First-principles data

formula	space group	system	experimental value	functional	remark	result
KO8	I4mm	-	-	PBEsol	-	V/N 15.3 A^3/atom
InP	-	magnesium-on-indium substitution adjacent to a beryllium-on-indium substitution	-	HSE06	shallow levels aren't counted	highest stable charge state 0 e; lower limit of the stable charge-state range -2 e
ramsdellite TiO2	Pnma	(001) surface, ending in O over O and Ti, from the bulk band edges	TiO2 (rutile, P42/mnm): surface electron affinity = 4 eV (single crystal, vacuum-reduced n-type, derived using Au work function 4.9 eV, Au Schottky barrier height)	HSE06	-	surface electron affinity χ 4.45 eV
monoclinic BSe2	P21/c, no. 14	-	-	r2SCAN+rVV10	-	shear elastic modulus 10.0 GPa; elastic modulus 24.9 GPa; Poisson ratio (ν) 0.25; calculated density 3.90 g/cm³; hydrostatic bulk modulus 13.5 GPa; A^U 3.4
hexagonal Al5C3N	P63mc, no. 186	carbon vacancy, site 2b at 1/3 2/3 0.98, in the growth that favours it most	-	r2SCAN with HSE06 band edges	further charges may be stable	E_f(q = +2, E_F = E_VBM) -0.71 eV; E_f(q = +1, E_F = E_VBM) 0.62 eV; E_f(q = 0, E_F = E_VBM) 2.19 eV
tetragonal SrNiRhSb2	P4/nmm, no. 129	-	-	r²SCAN	-	reflectivity for light of wavelength 450 nm 30 %; reflectivity for light of wavelength 550 nm 44 %; reflectivity for light of wavelength 633 nm 51 %; reflectivity for light of wavelength 650 nm 54 %
AuZr4S8	F-43m	-	-	r²SCAN	-	C11 88.0 GPa; C12 54.7 GPa; C44 32.3 GPa
monoclinic Ni2Co(PO4)2	P21, no. 4	at 300 K	-	r2SCAN+U	-	lattice thermal conductivity κ_L 6.0 W m-1 K-1; isotope-pure lattice thermal conductivity (LTC) 6.0 W m-1 K-1; lattice thermal conductivity at a grain size of 100 nm 4.0 W m-1 K-1; lattice contribution to the thermal diffusivity 2.3 mm²/s; ρc_v 2.57 MJ/(m³ K); heat-capacity-weighted mean anharmonic linewidth relative to frequency (%) 1.7
monoclinic NaTlPu2Cl8	P2/m, no. 10	-	-	HSE06	-	theoretical bandgap 3.38 eV
monoclinic Ag3POS3	Cm, no. 8	-	-	PBEsol	-	heat of formation -0.42 eV per atom
monoclinic Bi3InMo2O12	C2/c, no. 15	-	-	r2SCAN shifted to the HSE06 gap	-	n(0) 2.26; optical permittivity ε_opt 5.10; refractive index at 589 nm 2.35; zero-frequency electronic birefringence Δn(0) 0.058; birefringence at 589 nm 0.072; V_d 20
tetragonal Ba3PtO4	I4/mmm, no. 139	-	-	HSE06	-	theoretical bandgap 3.05 eV
cubic YbCu4Ag	F-43m, no. 216	-	-	r²SCAN	-	λ_dip (reflectance) 510 nm; reflectivity at the dip wavelength 50 %
Ba3V2O8	R-3m	-1.5% uniaxial strain along [1-100]	-	PBEsol	-	elastic strain energy 0.880 meV/atom; stress along the uniaxial loading direction (positive for tension) -1.212 GPa
tetragonal Fe8Ir	I4/mmm, no. 139	-	-	r²SCAN	-	density of states at the Fermi level 0.67 per eV per atom
trigonal CuSe	P-3m1, no. 164	-	CuSe (P63/mmc): volume = 19.31 Å³/atom (diffraction)	r²SCAN	-	V/N 19.7 A^3/atom
monoclinic Al4N3As	Cm, no. 8	-	-	optB88-vdW	-	near-Fermi-level density of states (DOS, window half-width ≈ 0.2 eV) 0.045 states/eV per atom
cubic TiNi4Pd	F-43m, no. 216	-	-	r²SCAN	-	bulk elastic modulus 208 GPa
orthorhombic Si2ON2	Cmc21, no. 36	-	volume = 11.82 Å³/atom (diffraction)	r2SCAN+rVV10	-	V/N 11.8 A^3/atom
tetragonal CaScAuZn	P4mm, no. 99	-	-	r²SCAN	-	CIELAB lightness L* 75; a* coordinate in CIELAB color space 5; CIELAB b* 7; C* 8
orthorhombic MgNb2S4	Pnnm, no. 58	at 600 K	-	r²SCAN	-	κ_L ∥ a (within one 100 nm grain) 5.9 W m-1 K-1; lattice thermal conductivity κ_L of an individual 100 nm crystallite along the b axis 1.7 W m-1 K-1; phonon thermal conductivity in the c direction inside one 100 nm grain 7.4 W m-1 K-1
monoclinic Al2O3	C2/m, no. 12	mobile holes (h⁺)	-	HSE06 + spin-orbit coupling	-	largest ratio of power factor to scattering time at room temperature 16 ×10¹⁰ W/(m K² s); largest ratio of power factor to scattering time at 600 K 22 ×10¹⁰ W/(m K² s); largest ratio of power factor to scattering time at 900 K 23 ×10¹⁰ W/(m K² s)
orthorhombic DySBr	Pmmn, no. 59	at 600 K	-	r2SCAN+rVV10	-	phonon thermal conductivity along the a axis 2.1 W m-1 K-1
orthorhombic Ba5In2P6	Pbam, no. 55	-	-	r2SCAN+rVV10	-	number of 5p electrons per barium atom in filled states 6.0; barycentre of the filled part of the Ba 5p band referenced to the valence band edge E_v -13.31 eV; number of 5s electrons per indium atom in filled states 1.1; barycentre of the filled part of the In 5s band referenced to the valence band edge E_v -6.27 eV; number of 5p electrons per indium atom in filled states 1.9; number of 3p electrons per phosphorus atom in filled states 4.4